Computed values

1. sillenite Bi₁₂GeO₂₀, at the r2SCAN geometry: r2SCAN with independent particles and HSE06's gap, where absorption reaches 1 per μm (remark: by direct transitions alone, 0.36 eV above the indirect gap) calculated optical band gap 3.98 eV [experimental value: band gap = 3.25 eV (optical)]
2. trititanic acid [#12], structure from r2SCAN with the rVV10 vdW correction: r2SCAN+rVV10 with independent particles and HSE06's gap, where absorption reaches 1 per μm (remark: by direct transitions alone, 0.06 eV above the indirect gap) calculated optical band gap 4.84 eV [experimental value: Ti3O5(OH)2 (layered trititanate, C2/m): band gap = 3.65 eV (nanostructure, UV-vis diffuse reflectance)]
3. ZnAs [Pbca], on the r2SCAN structure: r2SCAN with independent particles and HSE06's gap, where absorption reaches 1 per μm (remark: by direct transitions alone, 0.50 eV above the indirect gap) calculated optical band gap 1.40 eV [experimental value: band gap = 0.9 eV (diffuse reflectance)]